Computed values

Within r²SCAN+U+rVV10, AlMoO₃ (R3̄) is found to have a maximum on-site magnetic moment of 1.63 μ_B and a magnetisation μ_0M of 0.00 T.
Within r2SCAN, EuAl₂H₈ (P1̄) is found to have a maximum on-site magnetic moment of 6.72 μ_B, a magnetisation μ_0M of 0.77 T and an energy of the lowest non-ferromagnetic order relative to the ferromagnetic state of 2 meV per magnetic atom.
Within r²SCAN+U, Na₂MnF₅ (C2/c) is found to have a maximum on-site magnetic moment of 3.29 μ_B, a magnetisation μ_0M of 0.00 T and an energy of the lowest non-ferromagnetic order relative to the ferromagnetic state of -13 meV per magnetic atom.
Within r2SCAN, Li₃Fe₅O₈ (P1) is found to have a maximum on-site magnetic moment of 3.55 μ_B, a magnetisation μ_0M of 0.20 T and an energy of the lowest non-ferromagnetic order relative to the ferromagnetic state of -194 meV per magnetic atom.
Within r2SCAN, austenitic Ni₂FeGa is found to have a maximum on-site magnetic moment of 3.09 μ_B, a magnetisation μ_0M of 0.94 T, an absolute spin polarisation at the Fermi level of 61 % and an energy of the lowest non-ferromagnetic order relative to the ferromagnetic state of 49 meV per magnetic atom. When Ni2FeGa (orthorhombic martensite) is measured, the saturation moment per atom is 0.792 μB (5 K).
LiCrSi₂O₆ (C2/c) was studied in r²SCAN+rVV10, where its maximum on-site magnetic moment equals 2.37 μ_B, its magnetisation μ_0M equals 0.00 T and its energy of the lowest non-ferromagnetic order relative to the ferromagnetic state equals -4 meV per magnetic atom. Experimentally, LiCrSi2O6 (P21/c) has an ordered moment of 2.06 μB (for Cr, by neutron diffraction).
ZrB₆ (Pm3̄m) was studied in r2SCAN, where its maximum on-site magnetic moment equals 0.89 μ_B, its magnetisation μ_0M equals 0.00 T and its energy of the lowest non-ferromagnetic order relative to the ferromagnetic state equals -104 meV per magnetic atom.
MnWN₂ (P6₃/mmc) was studied in r2SCAN, where its maximum on-site magnetic moment equals 3.99 μ_B, its magnetisation μ_0M equals 0.00 T and its energy of the lowest non-ferromagnetic order relative to the ferromagnetic state equals -149 meV per magnetic atom.
BaCaSn (I4/mmm) was studied in r2SCAN, where its maximum on-site magnetic moment equals 0.17 μ_B, its magnetisation μ_0M equals 0.00 T, its absolute spin polarisation at the Fermi level equals 0.0 % and its energy of the lowest non-ferromagnetic order relative to the ferromagnetic state equals -10 meV per magnetic atom.
Within PBE, HfMnB₄ (Cmmm) is found to have a maximum on-site magnetic moment of 0.67 μ_B, a magnetisation μ_0M of 0.00 T, an absolute spin polarisation at the Fermi level of 0.0 % and an energy of the lowest non-ferromagnetic order relative to the ferromagnetic state of -16 meV per magnetic atom.
potassium nonachlorodimolybdate(III) (P6₃/m) was studied in r²SCAN+U+rVV10, where its maximum on-site magnetic moment equals 2.04 μ_B, its magnetisation μ_0M equals 0.00 T and its energy of the lowest non-ferromagnetic order relative to the ferromagnetic state equals -62 meV per magnetic atom.
Within r2SCAN, RbCr₂MoO₈ (P3m1) is found to have a maximum on-site magnetic moment of 2.25 μ_B, a magnetisation μ_0M of 0.00 T and an energy of the lowest non-ferromagnetic order relative to the ferromagnetic state of -11 meV per magnetic atom.
Within r²SCANh, KMnTe₂ (I4̄m2) is found to have a maximum on-site magnetic moment of 4.35 μ_B, a magnetisation μ_0M of 0.34 T and an energy of the lowest non-ferromagnetic order relative to the ferromagnetic state of 13 meV per magnetic atom.
LiCrSe₂ (P3̄m1) was studied in r2SCAN, where its maximum on-site magnetic moment equals 2.94 μ_B, its magnetisation μ_0M equals 0.47 T and its energy of the lowest non-ferromagnetic order relative to the ferromagnetic state equals 0.0 meV per magnetic atom.
AuVF₇ (P1) was studied in r²SCAN+U, where its maximum on-site magnetic moment equals 0.32 μ_B, its magnetisation μ_0M equals 0.00 T and its energy of the lowest non-ferromagnetic order relative to the ferromagnetic state equals -21.1 meV per magnetic atom.
Within PBE, Eu₂GdO₂Cl₃ (C2/m) is found to have a maximum on-site magnetic moment of 6.66 μ_B and a magnetisation μ_0M of 0.44 T.
Within PBE, CaY3H4 (R-3m) is found to have a maximum on-site magnetic moment of 0.06 μ_B, a magnetisation μ_0M of 0.04 T, an absolute spin polarisation at the Fermi level of 35 % and an energy of the lowest non-ferromagnetic order relative to the ferromagnetic state of 4 meV per magnetic atom.
Eu(OH)Cl (R3m) was studied in r²SCAN+rVV10, where its maximum on-site magnetic moment equals 6.71 μ_B, its magnetisation μ_0M equals 1.15 T and its energy of the lowest non-ferromagnetic order relative to the ferromagnetic state equals 4 meV per magnetic atom.
crednerite (CuMnO₂) was studied in PBE, where its maximum on-site magnetic moment equals 3.11 μ_B, its magnetisation μ_0M equals 0.00 T and its energy of the lowest non-ferromagnetic order relative to the ferromagnetic state equals -83 meV per magnetic atom. Experiment gives CuMnO2 (C2/m) an ordered moment of 3.03 μB (for Mn, roughly, at 4 K, by neutron diffraction, on a powder).
Within r2SCAN, Li₅Mn₄O₁₀ (P1) is found to have a maximum on-site magnetic moment of 3.13 μ_B, a magnetisation μ_0M of 0.00 T and an energy of the lowest non-ferromagnetic order relative to the ferromagnetic state of -14 meV per magnetic atom.
Li₂Mn₃S₄ (I4̄2m) was studied in r2SCAN (remark: the magnetic order is undecided), where its maximum on-site magnetic moment equals 4.11 μ_B, its magnetisation μ_0M equals 0.00 T and its energy of the lowest non-ferromagnetic order relative to the ferromagnetic state equals -356 meV per magnetic atom.
Within r2SCAN, EuCuP (P6₃/mmc) is found to have a maximum on-site magnetic moment of 6.79 μ_B, a magnetisation μ_0M of 1.40 T, an absolute spin polarisation at the Fermi level of 96 % and an energy of the lowest non-ferromagnetic order relative to the ferromagnetic state of 37 meV per magnetic atom.
Ca₂MnSb₂ (P4₂/mcm) was studied in r2SCAN, where its maximum on-site magnetic moment equals 4.00 μ_B, its magnetisation μ_0M equals 0.00 T and its energy of the lowest non-ferromagnetic order relative to the ferromagnetic state equals -221 meV per magnetic atom.
orthorhombic SrCuO₂ was studied in r2SCAN, where its maximum on-site magnetic moment equals 0.50 μ_B, its magnetisation μ_0M equals 0.00 T and its energy of the lowest non-ferromagnetic order relative to the ferromagnetic state equals -87 meV per magnetic atom.